Simulation summary

potassium zinc phosphide K$_{4}$ZnP$_{2}$ (R$\bar{3}$m, rhombohedral) by DFT-LDA → computed band-gap energy 1.00 eV
WC-type TeZr by GGA-PBEsol → cell length a 3.738 Å, cell length c 3.856 Å, crystal density 7.787 g/cc, mean nearest-neighbor separation 2.894 Å [experimental value: a = 3.763, c = 3.862 Å (diffraction)]
Sc-Pt-Au compound Sc$_{3}$Pt$_{2}$Au (P$\bar{3}$m1, trigonal) by GGA-PBEsol → K$_{0}$ 139 GPa
BBe$_{2}$F$_{2}$LiO$_{3}$ (P1, triclinic) by HSE → computed band-gap energy 8.49 eV